First-principles data

crystal & symmetry & case & measured & method & cell volume per atom [Å³/atom] \\
\hline
WNi8 & I4/mmm & - & - & PET-OMat-S (machine-learned potential) & 11.2 \\
GeSiC & Imm2 & +1.5% uniaxial strain along [100] & - & HSE06 hybrid DFT & 14.3 \\
SrCaO2 & P4/mmm & 1 + 1 superlattice & - & revTPSS & 15.8 \\
InN (indium(III) nitride) & F-43m & biaxially strained by -3% in the (110) plane & unstrained InN (P63mc): volume 15.39 Å³/atom (diffraction) & HSE06 hybrid DFT & 14.9 \\
MgAu5In4 & P1 & - & - & r2SCAN meta-GGA & 21.2 \\
K2ZnH4 (potassium tetrahydridozincate) & I4/mmm & - & - & DFT-LDA & 13.1 \\
Ba3ScSb2O9 & P-3m1 & - & - & r2SCAN meta-GGA & 14.3 \\
Rb3LuSi2O7 & P6_3/mmc & - & - & r2SCAN meta-GGA & 15.7 \\
Ca2Pb3O8 & C2/m & - & - & r2SCAN meta-GGA & 15.3 \\
C24H32N4O6 & P-1 & - & - & r2SCAN+rVV10 & 8.2 \\
Ti3Ir2O10 & Pmma & - & - & r2SCAN meta-GGA & 10.5 \\
Ba2ScAlTe5 & Cmc2_1 & - & - & r2SCAN+rVV10 & 34.3 \\
B20 PtAl & P213 & - & - & EAM (force field) & 15.3 \\
VSiGe & P3_212 & - & - & HSE06 hybrid DFT & 13.3 \\
In2BAl2Sb5 & Imm2 & - & - & GGA-PBEsol & 28.5 \\
Rb2SrNp2O7 & I4/mmm & - & - & r2SCAN meta-GGA & 17.6 \\
SiO2 (silicon dioxide) & P6_322 & -2.4% strain applied along the [11-20] axis & unstrained SiO2 (P3221): volume 12.58 Å³/atom (298 K, diffraction) & Vashishta (force field) & 14.7 \\
ZrCu2 & I4/mmm & - & - & r2SCAN meta-GGA & 15.2 \\
NiRh2Sb3 & Pnma & - & - & r2SCAN+rVV10 & 18.3 \\
CaSc2Ni & Cmcm & - & - & r2SCAN meta-GGA & 23.7 \\
Ir8O & R-3m & - & - & r2SCAN meta-GGA & 14.1 \\
YCu2Sb2O4S2 & I4/mmm & - & - & r2SCAN+rVV10 & 14.9 \\
Co2PtPd & P4/mmm & - & - & r2SCAN meta-GGA & 13.2 \\
CoAg5 & P4/mmm & - & - & r2SCAN meta-GGA & 16.3 \\